[r2SCAN] ordered SrIn1.5Al0.5 (Cm): volume = 28.6 Å³ per atom
[r2SCAN] Sc3PdGa (Cmcm): antiferromagnetic-to-paramagnetic transition temperature = 320 K, mean-field estimate of the ordering temperature = 569 K, magnon bandwidth W = 700 meV, largest spin-wave velocity = 26 km s⁻¹
[r2SCAN] Mg2Ag2Zn5Al (P4/mbm): d_NN(Ag–Zn) = 2.56 Å, d_NN(Mg–Ag) = 2.59 Å, NN Zn–Zn separation = 2.64 Å, d_NN(Zn–Al) = 2.79 Å
[r2SCAN] ordered RuGa0.5Al0.5 (P4/mmm): ε_2 at 0.5 eV excluding the intraband (Drude) term = 27, ε_2 at 0.75 eV excluding the intraband (Drude) term = 7.9, ε_2 at 1 eV excluding the intraband (Drude) term = 4.2, ε_2 at 1.25 eV excluding the intraband (Drude) term = 2.3, ε_2 at 1.5 eV excluding the intraband (Drude) term = 1.5, ε_2 at 2 eV excluding the intraband (Drude) term = 2.9
[r2SCAN] MnPt2Zn (I4/mmm): calculated band gap including spin-orbit coupling = 0.00 eV
[r2SCAN] BaCa2O3 (P-3m1): magnetic moment per atom = 0.00 μB per atom
[r2SCAN] Nb2RuCo3 (R-3m), +1.5% (0001) biaxial strain: out-of-plane strain normal to (0001) = -1.286 %
[r2SCAN] MnPdGe (P-62m): Mn-3d N(E_F) per eV per Mn atom = 0.36, Pd-4d N(E_F) per eV per Pd atom = 0.28, Ge-4s N(E_F) per eV per Ge atom = 0.062, Ge-4p N(E_F) per eV per Ge atom = 0.43
[r²SCAN+rVV10 with HSE06 band edges] CdIn2GeAs4 (I-42m), cadmium-on-indium antisite defect (CdIn): (0/-) thermodynamic transition level above the valence band edge = 0.02 eV, (0/-) thermodynamic transition level below the conduction band edge = 0.45 eV
[r²SCAN+rVV10 with HSE06 band edges] ordered Mg0.5Zn0.5Se (P-4m2), selenium-on-zinc antisite defect (SeZn): (-/2-) thermodynamic transition level above the valence band edge = 1.91 eV, (-/2-) thermodynamic transition level below the conduction band edge = 1.03 eV
[r2SCAN] VAsO4 (Pnna): volume = 11.9 Å³ per atom
[PBEsol] MgPtGe (F-43m): magnetic moment per atom = 0.00 μB per atom
[HSE06] BaSbO3 (R-3): calculated minimum direct energy gap = 2.73 eV, calculated band gap including spin-orbit coupling = 1.51 eV [measured: BaSbO3 (breathing-distorted cubic perovskite, Fm-3m): smallest direct gap = 2.54 eV (powder, 300 K, diffuse reflectance spectroscopy)]
[r²SCAN+rVV10] beta-beryllium diiodide: beryllium phonon band centre = 417 cm^-1, iodine phonon band centre = 85 cm^-1
[r²SCAN+rVV10] cubic Cu3TaS4(100)/tetragonal SrWO4(001) stack: shortest interfacial contact distance = 2.00 Å
[r2SCAN] FeCo6Zn (P-6m2): EFG tensor eigenvalue V_zz for Fe = 0.34 ×10²¹ V/m², Fe quadrupolar asymmetry parameter η_Q = 0.00, EFG tensor eigenvalue V_zz for Zn = -0.19 ×10²¹ V/m², Zn quadrupolar asymmetry parameter η_Q = 0.00, magnitude of the Zn quadrupole coupling constant = 0.548 MHz, highest Zn NQR frequency = 0.164 MHz
[r²SCAN with spin–orbit coupling] ordered Mg0.25Cd0.75Te (I-42m), p-type carriers: thermoelectric power (TEP) at 600 K with doping of 1e+18 per cubic centimetre = 587 uV/K, thermoelectric power (TEP) at 600 K with doping of 1e+19 per cubic centimetre = 390 uV/K, thermoelectric power (TEP) at 600 K with doping of 1e+20 per cubic centimetre = 202 uV/K, thermoelectric power (TEP) at 600 K with doping of 1e+21 per cubic centimetre = 73 uV/K
[r2SCAN] TiGeO4 (I-4m2): energy above the convex hull = 57 meV atom⁻¹, crystal binding energy relative to isolated atoms = 5.84 eV/atom, D_calc = 4.65 g/cc
[r²SCAN, with a whole hole] holmium orthophosphate (HoPO4) (I4_1/amd), element: P, hole: whole: first inflection point of the P K-edge with a full core hole = 2151.2 eV, position of the first P K-edge XANES peak (full core hole) = 2151.7 eV, P K-edge XANES first-peak cross section (full core hole) = 0.595 Mb, P K-edge XANES main peak position with a full core hole = 2151.7 eV
[r²SCAN+rVV10] amorphous Sn0.62Ge0.16In0.11Zn0.11O1.835 (remark: a learned potential made the glass; this method failed its lab check; its conductivities tend to be low): thermal conductivity (Allen-Feldman, 300 K) = 0.760 W m-1 K-1, α(300 K) = 0.311 mm²/s
[revPBE] inverse spinel ferrous orthotitanate (Imma): volume = 11.1 Å³ per atom [measured: Fe2TiO4 (Fd-3m): volume = 11.14 Å³/atom (diffraction)]
[r²SCAN+U+rVV10] HgMn3I8 (R-3m): magnetic moment per atom = 0.00 μB per atom
[r2SCAN] Li5RuO6 (C2/m): plasma frequency = 1.09 eV, Fermi velocity v_F (rms) = 1.14 ×10⁵ m/s, bulk resistivity × electron mean free path = 52.2 ×10⁻¹⁶ Ω m², ω_p,min = 0.99 eV, maximum plasma energy ħω_p = 1.14 eV, product of bulk resistivity and mean free path (ρ_0λ) along the optimal axis = 48.8 ×10⁻¹⁶ Ω m²
[r2SCAN] La3MnAl3Sn2 (P-62m): d_NN(Mn–Al) = 2.82 Å, d_NN(La–Mn) = 3.00 Å, d_NN(Al–Sn) = 3.04 Å
[r²SCAN+rVV10] amorphous Si93Ca7 oxynitride with 18% N (remark: a learned potential made the glass): ε_∞ = 2.50, ε(0) = 5.19
[PBEsol] Mn5Ga2Pb (I-4m2) (remark: not the ground state): calculated energy gap = 0.00 eV
[a dielectric-dependent hybrid with spin–orbit coupling] β-Al1.25In0.5Ga0.25O3/β-Al0.5In0.25Ga1.25O3 on β-Ga2O3(−201): CBM of β-Al0.5In0.25Ga1.25O3 relative to β-Al1.25In0.5Ga0.25O3 = -0.366 eV, calculated bandgap of β-Al1.25In0.5Ga0.25O3 = 5.586 eV, calculated bandgap of β-Al0.5In0.25Ga1.25O3 = 5.183 eV
[LDA] K3BP2 (C2/c): directionally averaged hole effective mass (harmonic mean) = 1.069 m0
[PBEsol with spin–orbit coupling] LaAuAl3 (I4mm): phonon cutoff energy = 44 meV
[r2SCAN] SrNiRuGa2 (I-4m2): bulk modulus B_0 = 69 GPa
[HSE06] Sn(AsO4)F (Pnma): calculated energy gap = 4.16 eV
[r2SCAN] HfTi2AlC (P4/mmm): g(E_F) = 0.68 per eV per atom